First-principles data

Crystal & Symmetry & Case & measured & Theory & Remark & Result \\
\hline
1L InSe supported on Ag(100) & - & - & - & r2SCAN+rVV10 with HSE06 band edges & this method failed a lab check: a barrier's change between two contacts, against spectra & electron barrier 0.0986 eV; hole barrier 2.31 eV \\
monoclinic Ca5(BO3)3F (001) surface & Cm & - & - & r2SCAN & - & surface energy 0.96 J/m2 \\
cubic vanadium(II) phosphate & P4332 & - & - & r2SCAN+U & - & bulk modulus 145 GPa \\
AgCu2Cl4 & P-42m & at 1 GPa & - & AM05 & - & computed band gap 0.00 eV \\
triclinic Ba4Si2Te5Se3 & P1 & hole carriers & - & r2SCAN + spin-orbit coupling & - & Seebeck coefficient at 900 K (doping 1e+18 per cm³) 629 μV/K; Seebeck coefficient at 900 K (doping 1e+19 per cm³) 432 μV/K; Seebeck coefficient at 900 K (doping 1e+20 per cm³) 241 μV/K; Seebeck coefficient at 900 K (doping 1e+21 per cm³) 83 μV/K \\
cubic TiV2Mn & Fm-3m & - & - & LDA & - & elastic constant C44 30.18 GPa; Poisson's ratio (Hill average) 0.393; longitudinal speed of sound in a polycrystal 6.355 km/s; transverse speed of sound in a polycrystal 2.669 km/s; elastic Debye temperature 388.9 K \\
orthorhombic copper(I) oxide & Cmcm & - & Cu2O (Pn-3m): electronic permittivity 6.46; Cu2O (cuprite, Pn-3m): refractive index 2.849 (298 K, red light) & r2SCAN shifted to the HSE06 gap & - & refractive index at long wavelengths 2.53; electronic permittivity 6.43; refractive index at 589 nm 2.77; birefringence at long wavelengths 0.027; birefringence at 589 nm 0.009; onset of direct absorption at 1 per μm 2.41 eV \\
tetragonal Co2Sc3B2N3 & I4/mmm & - & - & r2SCAN & - & plasma frequency 2.92 eV; rms Fermi velocity 3.91 ×10⁵ m/s; resistivity times mean free path 23.8 ×10⁻¹⁶ Ω m²; lowest plasma frequency 2.16 eV; highest plasma frequency 3.24 eV; resistivity times mean free path along best axis 19.3 ×10⁻¹⁶ Ω m² \\
Ni2Sc2O7 & Fd-3m & at 300 K & - & r2SCAN+U & - & frequency below which heat is carried in 100 nm grains (50%) 125 cm-1; frequency below which heat is carried in 100 nm grains (90%) 383 cm-1 \\
RbAuO2 & Cmcm & - & volume 20.89 Å³/atom (diffraction) & r2SCAN & - & volume 21.6 Å³/atom \\
Sc3ZrGe2C2 & P3m1 & - & - & r2SCAN & - & interband ε2 (3 eV) 10; interband ε2 (5 eV) 7.9 \\
Ba2InO3F & P4/nmm, #129 & indium-site samarium, at the chemical potential limit most favorable to the defect & - & r2SCAN with HSE06 band edges & - & formation energy with Fermi level at valence band top (charge +1) 0.09 eV; formation energy with Fermi level at valence band top (charge 0) 0.30 eV \\
rhombohedral ZnCO3(10-14)/tetragonal BaTe2(100) junction & - & - & - & r2SCAN+rVV10 & - & work of separation 0.460 J/m²; shortest distance across 2.67 Å; interface dipole 0.232 eV \\
HfFe4Al8 & I4/mmm & - & - & r2SCAN & - & site moments (Hf) -0.24 μB; site moments (Fe) 1.84 μB \\
tetragonal CaMgIn6 & P4/mmm & - & - & r2SCAN & - & mean Bader basin volume (Ca) 14.6 Å³; mean Bader basin volume (Mg) 8.3 Å³; mean Bader basin volume (In) 29.6 Å³ \\
orthorhombic Ba2Sr3Pd & Immm & - & - & r2SCAN & - & cohesive energy 2.48 eV/atom; density 3.49 g/cm³ \\
monoclinic C2H5Cl & P21/c & - & - & r2SCAN+D3(BJ) & - & computed band gap 6.09 eV \\
MgNbPd6 & P4/mmm & - & - & r2SCAN & - & formation energy -0.53 eV/atom \\
cubic Hf3Zn & Pm-3m & - & - & r2SCAN & - & volume 19.7 Å³/atom \\
amorphous Si36Ge24Te40 & - & - & - & r2SCAN & a learned potential made the glass & static dielectric constant 16.725 \\
monoclinic Tl2PdF8 & C2/m & - & - & r2SCAN & - & Neel temperature 77 K; mean field temperature 115 K; Curie Weiss temperature -127 K; magnon bandwidth 31 meV; fastest magnon speed 21 km/s; slowest magnon speed 7.1 km/s \\
rhombohedral Li2CaPbBr6 & R3 & - & - & r2SCAN shifted to the HSE06 gap + spin-orbit coupling & - & onset of direct absorption at 1 per μm 3.88 eV; computed onset above band gap 0.06 eV; onset of direct absorption at 10 per μm 3.92 eV; direct absorption at 589 nm 0.00 per μm; efficiency of an ideal solar cell 0.5 μm thick by direct absorption 0.1 % \\
La2ZnTiO6 & P21/c & - & - & r2SCAN & - & electronic permittivity 5.13; ionic permittivity 33.6; refractive index 2.26; birefringence 0.031; reflectance below the gap 0.150; electronic polarisability 17.1 Å³ per formula unit \\
CaLa3Y3Se8 & R-3m & - & - & r2SCAN+rVV10 & - & interband ε2 (0.5 eV) 3.2; interband ε2 (0.75 eV) 1.3; interband ε2 (1 eV) 1.8; interband ε2 (1.25 eV) 4.3; interband ε2 (1.5 eV) 1.8; interband ε2 (2 eV) 2.0 \\
monoclinic samarium hydroxide sulfate & P21/c & - & - & r2SCAN & - & electronic permittivity 3.07; ionic permittivity 6.22; refractive index 1.75; birefringence 0.018; reflectance below the gap 0.075; electronic polarisability 8.67 Å³ per formula unit \\
rhombohedral CrBr3(0001)/hexagonal BN(0001) junction & - & - & - & r2SCAN+rVV10 & - & work of separation 0.27 J/m²; shortest distance across 3.46 Å; interface dipole 0.17 eV \\
monoclinic InGa2NSb2 & Cm & - & - & PBEsol & without LO-TO splitting & highest zone-center phonon 550 cm-1 \\
TiNb4AlC2 & P-6m2 & - & - & TM & - & volume 14.7 Å³/atom \\
triclinic Hf2Te2SeS7 & P1 & - & - & r2SCAN+D3(BJ) & - & density 5.272 g/cm³; mean distance to the nearest neighbour 2.564 Å; lattice constant a 6.984 Å; lattice constant b 7.038 Å; lattice constant c 7.427 Å; mean distance from Se to its 3 nearest neighbours 2.736 Å \\
orthorhombic Ca3Y3Si4 & Amm2 & - & - & r2SCAN & - & electrons outside the atoms per formula unit 0.51 \\
tetragonal MgAg2TiS4 & I-42m & - & - & SevenNet-l3i5 (machine-learned potential) & - & bulk modulus 54 GPa \\
tetragonal ordered Sn0.5Si0.5Se2 & P-42c & - & - & r2SCAN & signs depend on the cell's orientation & second-harmonic coefficient (d14) 24.2 pm/V \\